First-principles data

Crystal  Space group  Case  Theory  Mean linear expansion coefficient α at 300 K [ppm/°C]  Thermodynamic Grüneisen parameter γth at 300 K  Heat capacity at constant pressure (300 K) [J/(mol K)]  Entropy at 298.15 K [J/(mol K)]  experiment
InP (indium phosphide)  -  -  PBEsol  4.507  0.610  45.32  64.54  linear thermal expansion coefficient 4.5 10⁻⁶/K (cubic), Grüneisen parameter 0.6 (high-temperature value, thermal expansion), heat capacity 46.95 J/(mol K) (298 K), standard entropy 59.8 J/(mol K) (298.15 K, evaluated compilation)
rock salt potassium iodide (KI)  -  -  PBE  44.46  1.648  52.60  109.18  linear thermal expansion coefficient 42 10⁻⁶/K (single crystal), Grüneisen parameter 1.63 (298 K, thermal expansion), heat capacity 52.93 J/(mol K) (298 K), standard entropy 106.4 J/(mol K) (298 K)
Al4As3N  No. 215  -  PBEsol  3.998  0.586  169.28  196.40  -
B1 magnesium sulfide (MgS)  -  -  PBE  16.28  1.722  46.46  52.10  linear thermal expansion coefficient 14.6 10⁻⁶/K (cubic), heat capacity 45.6 J/(mol K) (298.15 K, evaluated compilation), standard entropy 50.33 J/(mol K) (298.15 K)
SnGaCaH  No. 156  -  PET-OMAD-S (machine-learned potential)  16.13  1.176  83.00  124.04  -
bromargyrite (silver bromide) (AgBr)  -  at 2 GPa  PBEsol  22.05  2.256  51.26  100.00  AgBr (Fm-3m) at ambient pressure: Grüneisen parameter 2.28 (derived from expansion, compressibility and heat capacity), heat capacity 50.6 J/(mol K), standard entropy 107.1 J/(mol K) (298.15 K); AgBr (NaCl type, Fm-3m) at ambient pressure: linear thermal expansion coefficient 34.7 10⁻⁶/K
LiF (lithium fluoride)  -  -  PBEsol  32.41  1.690  42.54  35.60  linear thermal expansion coefficient 34 10⁻⁶/K (single crystal, at 273 or 293 K), Grüneisen parameter 1.59, heat capacity 41.9 J/(mol K) (298.15 K), standard entropy 35.9 J/(mol K) (cubic, 298 K)
VLu2AsO8  No. 119  -  PBEsol  3.888  0.688  224.3  243.0  -
GaSb (gallium antimonide)  -  -  PET-OMAD-S (machine-learned potential)  6.707  0.694  47.88  78.60  linear thermal expansion coefficient 6.9 10⁻⁶/K (zincblende, 300 K), Grüneisen parameter 0.75 (high-temperature value, thermal expansion), heat capacity 47.61 J/(mol K), standard entropy 76.1 J/(mol K) (298 K)
NaK7S4  No. 215  -  PET-OMAD-S (machine-learned potential)  29.66  1.473  300.6  472.8  -
CdBe3Te4  No. 215  -  PBEsol  7.665  0.862  176.56  255.04  -
rock salt niobium carbide (NbC)  No. 225  -  PBEsol  5.632  1.938  37.54  35.14  linear thermal expansion coefficient 6.84 10⁻⁶/K (face-centred cubic), heat capacity 36.8 J/(mol K) (298 K), standard entropy 35.4 J/(mol K) (298 K)